Ag2ZnSiS4 (Pc), +1.5% uniaxial strain along [001], other dimensions held
functional: r²SCAN
computed Eg (direct): 2.302 eV
experiment: unstrained Ag2ZnSiS4 (monoclinic, Pc): band gap 3.28 eV (direct)

Cd2Mn3O8 (C2/m), (001) surface, ending in Cd over 2 O, from the bulk band edges
functional: r²SCAN+U
surface ionization potential (IP): 5.92 eV

cubic ScIrSb (F-43m)
functional: r²SCAN
modulus of rigidity: 56.1 GPa
tensile modulus: 148 GPa
ν: 0.32
density: 9.49 g/cm³
bulk modulus: 136 GPa
A^U: 0.01

cubic KAuGe (P2_13)
functional: r²SCAN
bulk modulus K: 41 GPa

Ni2Pd6Zn (Fmmm)
functional: r²SCAN
Ni 3d PDOS per atom integrated over occupied states: 8.7
centroid of the occupied Ni 3d PDOS (EF = 0): -1.99 eV
Pd 4d PDOS per atom integrated over occupied states: 9.4
centroid of the occupied Pd 4d PDOS (EF = 0): -2.77 eV
Zn 3d PDOS per atom integrated over occupied states: 10
centroid of the occupied Zn 3d PDOS (EF = 0): -7.08 eV

rhombohedral BaMgPd2 (R-3m)
functional: r²SCAN
absolute value of eQV_zz/h at the magnesium nucleus: 12.7 MHz
maximum magnesium nuclear quadrupole resonance (NQR) frequency: 3.82 MHz
palladium electric field gradient (Vzz): 7.14 ×10²¹ V/m²
Pd-site field-gradient asymmetry parameter: 0.00
absolute value of eQV_zz/h at the palladium nucleus: 114 MHz
maximum palladium nuclear quadrupole resonance (NQR) frequency: 34.2 MHz

tetragonal V2Zn3 (I4/mmm)
functional: r²SCAN
remark: The state that began with all its spins parallel has moments of quite other sizes, and lies 166 meV per spin above this order in r2SCAN, which is far less than in the model. So its spins don't follow the model, and none of these values can be relied on
antiferromagnetic-to-paramagnetic transition temperature: 992 K
MFA critical temperature Tc: 1550 K
Weiss temperature θW: -1400 K
energy width of the spin-wave spectrum: 549 meV
highest magnon speed: 160 km/s
magnon velocity (minimum): 120 km/s

tetragonal ScAgBi2 (P4/nmm)
functional: r²SCAN+rVV10
Sc 3d PDOS per atom integrated over occupied states: 1.9
centroid of the occupied Sc 3d PDOS (EF = 0): -1.84 eV
Ag 4d PDOS per atom integrated over occupied states: 9.8
centroid of the occupied Ag 4d PDOS (EF = 0): -5.03 eV
Bi 6s PDOS per atom integrated over occupied states: 1.8
centroid of the occupied Bi 6s PDOS (EF = 0): -11.17 eV

tetragonal Hf3GeO8 (I-42m), gap: HSE06
functional: the Bethe-Salpeter equation (on r²SCAN's bands, from HSE06's gap)
E_opt (lowest bright exciton, band gap from HSE06): 5.98 eV

monoclinic Fe9Ge (C2/m)
functional: r²SCAN
partial DOS of Fe 3d states at EF per eV and Fe atom: 0.38
partial DOS of Ge 4s states at EF per eV and Ge atom: 0.044
partial DOS of Ge 4p states at EF per eV and Ge atom: 0.23

(Ta2O5)0.357(TiO2)0.571(Bi2O3)0.071 glass
functional: r²SCAN+rVV10
remark: a learned potential made the glass
ε∞: 4.84
static permittivity εs: 24.5

trigonal InAl2N3 (P3m1), P = 4.5 GPa
functional: r²SCAN
computed Eg (direct): 1.651 eV

tetragonal Sc5Cu4Au (P4/mmm)
functional: r²SCAN
R at λ = 450 nm: 28 %
R at λ = 550 nm: 36 %
R at λ = 633 nm: 49 %
R at λ = 650 nm: 51 %

tetragonal Ti5Ta4Co (P4/mmm)
functional: PBEsol
volume per atom: 16.1 A^3/atom

Ba3Sc4O9 (R-3), +3% biaxial strain in the (11-20) plane
functional: r²SCAN
lowest optical-branch frequency at the BZ center (negative for an imaginary mode): 34.89 cm-1
ε∞ (isotropic average): 4.293
directionally averaged long-wavelength refractive index: 2.072

monoclinic CdZn7P16 (C2)
functional: r²SCAN+rVV10
volume per atom: 19.9 A^3/atom

tetragonal La2Rh3PdGa4 (P-4m2)
functional: r²SCAN
wavelength of the reflectance dip: 630 nm
minimum reflectance of the dip: 50 %

monoclinic NpGeBr6 (C2/m)
functional: r²SCAN+rVV10
exfoliation energy normalised by in-plane area: 12.8 meV Å⁻²
per-atom exfoliation energy: 72 meV/atom
ionization potential (IP) of the isolated layer: 6.77 eV

Ba12Hf6Zr5TiO36 (C2/m)
functional: r²SCAN
energy relative to the most stable decomposition products: 3 meV/atom

orthorhombic RbAsBr4 (Cmcm)
functional: r²SCAN+rVV10
shortest As–Br distance: 2.43 Å
shortest Rb–Br distance: 3.66 Å

trigonal La3Ag2Al (P-3m1)
functional: PBEsol
volume per atom: 26.5 A^3/atom

rhombohedral Cd7S5Te2 (R3m)
functional: HSE03
computed Eg (direct): 0.475 eV

hexagonal erbium (P6_3/mmc)
functional: B3LYP
volume per atom: 31.9 A^3/atom
experiment: volume 30.50 Å³/atom (43 K, diffraction)

monoclinic Cs2U2TiS6 (C2/m)
functional: r²SCAN+rVV10
shortest Ti–S distance: 2.55 Å
shortest U–S distance: 2.73 Å
shortest Cs–S distance: 3.45 Å